Calculated properties

Formula	Symmetry	experiment	Theory	Result
YLuNi2Sb2	P-4m2	-	PBEsol	mean linear thermal expansion coefficient at 300 K 10.43 10⁻⁶/K; mean Grüneisen parameter at 300 K 1.661; heat capacity at constant pressure at 300 K 145.08 J/(mol K); entropy at 298.15 K 208.80 J/(mol K)
InGa2P3	I-4m2	-	PET-OMAD-S (machine-learned potential)	lowest optical phonon at the zone centre (negative if imaginary) 65.82 cm⁻¹; mean linear thermal expansion coefficient at 300 K 4.863 10⁻⁶/K; mean Grüneisen parameter at 300 K 0.624; heat capacity at constant pressure at 300 K 133.80 J/(mol K); entropy at 298.15 K 175.02 J/(mol K)
Ca2MgC3N6	C2/m	-	PET-OMAD-S (machine-learned potential)	mean linear thermal expansion coefficient at 300 K 10.76 10⁻⁶/K; mean Grüneisen parameter at 300 K 1.081; heat capacity at constant pressure at 300 K 205.4 J/(mol K); entropy at 298.15 K 202.8 J/(mol K)
indium monotelluride (InTe)	Fm-3m	InTe (I4/mcm): heat capacity = 50.68 J/(mol K) (298.15 K, adiabatic calorimetry), standard entropy = 102 J/(mol K) (298.15 K, adiabatic calorimetry)	PBEsol	mean linear thermal expansion coefficient at 300 K 19.80 10⁻⁶/K; mean Grüneisen parameter at 300 K 2.048; heat capacity at constant pressure at 300 K 51.60 J/(mol K); entropy at 298.15 K 99.80 J/(mol K)